First-principles data

## ZrPdPt4 (No. 12)
r²SCAN results
energy above hull (E_hull): 92 meV/atom
cohesive energy per atom: 6.10 eV/atom
density of states at the Fermi energy: 0.56 per eV per atom
bare Sommerfeld coefficient: 7.92 mJ/(mol K²)
density: 16.92 g/cm³
SOC-corrected formation energy: -0.651 eV/atom

## HfZr3V8 (No. 160)
r²SCAN results
energy above hull (E_hull): 64 meV/atom
cohesive energy per atom: 5.01 eV/atom
density of states at the Fermi energy: 1.46 per eV per atom
bare Sommerfeld coefficient: 41.2 mJ/(mol K²)
density: 7.00 g/cm³
SOC-corrected formation energy: 0.054 eV/atom

## Ba2CaTeO6 (Fm-3m)
r²SCAN results
equilibrium volume at 300 K: 15.06 Å3/atom
mass density at 300 K: 5.93 g/cm³
static-lattice bulk modulus: 118 GPa
volumetric elastic modulus at 0 K: 114 GPa
volumetric elastic modulus at 300 K: 111 GPa
heat capacity C_p at 300 K: 204 J/(mol K)
measured: density 6.04 g/cm³ (perovskite-type, X-ray density)

## monoclinic NiP2
r²SCAN results
heat capacity C_v at 50 K: 7.5 J/(mol K)
heat capacity C_v at 100 K: 24.9 J/(mol K)
heat capacity C_v at 200 K: 50.4 J/(mol K)
heat capacity C_v at 298 K: 61.5 J/(mol K)
heat capacity C_v at 600 K: 71.1 J/(mol K)
heat capacity C_v at 1000 K: 73.5 J/(mol K)
measured: NiP2 (cubic pyrite type, Pa-3): heat capacity 66.96 J/(mol K) (ceramic, 303.64 K, calorimetry with 4He cooling)

## TiSn2VSe3S5 (Pm)
PBEsol+DMFT results
Sommerfeld constant: 46.52 mJ/(mol K²)

## BaPdAuSn2 (P4/nmm)
r²SCAN results
energy above hull (E_hull): 0.0 meV/atom
cohesive energy per atom: 3.91 eV/atom
density of states at the Fermi energy: 0.48 per eV per atom
bare Sommerfeld coefficient: 5.70 mJ/(mol K²)
density: 8.90 g/cm³
SOC-corrected formation energy: -0.696 eV/atom

## Zr2V12P7 (No. 174)
r²SCAN results
energy above hull (E_hull): 0.0 meV/atom
cohesive energy per atom: 5.32 eV/atom
density of states at the Fermi energy: 0.52 per eV per atom
bare Sommerfeld coefficient: 25.4 mJ/(mol K²)
density: 5.96 g/cm³

## ZrCuSiP (No. 129)
r²SCAN results
equilibrium volume at 300 K: 15.39 Å3/atom
mass density at 300 K: 5.77 g/cm³
static-lattice bulk modulus: 144 GPa
volumetric elastic modulus at 0 K: 142 GPa
volumetric elastic modulus at 300 K: 139 GPa
heat capacity C_p at 300 K: 91.2 J/(mol K)